Simulation summary

Formula, Space group, Case, Theory, Mean atomic volume [Å3/atom], observed
RhAg2Ga, P4/mmm, -, r2SCAN, 15.5, -
LiRuTeO₆, "P4₂nm, tetragonal", -, r2SCAN, 10.6, -
La₃Pt₃InSn₂, "Amm2, orthorhombic", -, HSE06, 23.7, -
TiTaSnC, "P-6m2, hexagonal", -, r2SCAN, 15.1, -
Hf2ZrCo2, P4/mbm, -, r2SCAN, 17.3, -
Ac5Ta2O12, C2/m, -, r2SCAN, 17.0, -
MgIrB₄, "Pbam, orthorhombic", -, r2SCAN, 9.5, -
Mn₃SiO₈, "Pmc2₁, orthorhombic", -, r²SCAN+U, 9.6, -
Y₂AlSiC, "P2₁/m, monoclinic", -, r2SCAN, 19.6, -
Zn₃Ga₂, "P-3m1, trigonal", -, PET-OMat-S (machine-learned potential), 18.6, -
Hf₂Sn₃Te₁₀, "P-3m1, trigonal", -, r²SCAN+D3(BJ), 32.1, -
Ca2Os2Si2C, C2/m, -, PBEsol, 17.0, -
FeCo₄, "I4/m, tetragonal", -, r2SCAN, 11.1, -
MoPt₂, "Immm, orthorhombic", -1% axial strain in the [100] direction, HSE06, 14.8, unstrained MoPt2 (Immm): volume 15.06 Å³/atom (diffraction)
ScOsH₅, "Cmcm, orthorhombic", -, r2SCAN, 7.7, -
RbPb₂IO₆, "P2₁/c, monoclinic", -, r2SCAN, 16.8, -